Calculations on AlB2-type YB2 [P6/mmm, no. 191] with DFT (PBEsol) yield a lattice constant a of 3.274 Å, a lattice constant c of 3.820 Å, a density of 5.175 g/cm³ and a mean distance to the nearest neighbour of 2.156 Å. When it is measured, a = 3.304, c = 3.846 Å (AlB2 type) and the density is 5.05 g/cm³ (AlB2 type, calculated from the unit cell).
With r2SCAN+rVV10, we obtain for Ba2S3 [I4_1md, no. 109] an energy of formation of -1.96 eV per atom.
With DFT (r2SCAN), we obtain for YMg2Pd3 [P-3m1] a volume of 17.9 Å³ per atom.
With DFT (PBEsol), we obtain for Hf2SnSiO8 [I-4m2, no. 119] a static permittivity of 38.2.
With r2SCAN+rVV10, we obtain for Ta3C2Te2 [P-3m1, no. 164] a theoretical band gap of 0.00 eV.
Calculations on a 2D sheet of ZrSSe [P3m1, no. 156] (5-layer slab) with MACE-MPA-0+D3(BJ) (machine-learned potential) yield a cleavage energy of 0.45 J/m².
Calculations on Pt2Be [I4/mmm, no. 139] with DFT (PBEsol) yield a resistivity at 300 K of a square wire 8 nm wide of 9.4 μΩ cm.
With Boltzmann equation in PET-MAD, on a structure that the potential relaxed and DFT didn't, we obtain for RbBaSb [P6_3/mmc, no. 194] (temperature: 300) a share of the lattice thermal conductivity that is tunnelling between modes at 300 K by the Boltzmann equation in a learned potential of 9 %, a share of the heat-carrying phonons' scattering that is by four-phonon collisions at 300 K by the Boltzmann equation in a learned potential of 14 % and a free path beyond which half of the heat is carried at 300 K by the Boltzmann equation in a learned potential of 9.5 nm.
With GFN1-xTB (tight binding), we obtain for B3P2N [Imm2, no. 44] a mean electron mass of 1.14 electron masses.
With r2SCAN+rVV10, we obtain for Ta3BN [Pnma, no. 62] an energy of formation of -0.98 eV per atom.
With rev-vdW-DF2, we obtain for PbLa2I2 [R-3m, no. 166] a density of 6.12 g/cm³ and an energy above competing phases of -15 meV/atom.
Calculations on wurtzite BP (under an applied pressure of 6 GPa) with DFT (LDA) yield a volume of 11.0 Å³ per atom. Experimentally, BP (F-43m) at ambient pressure has a volume of 11.68 Å³/atom (diffraction).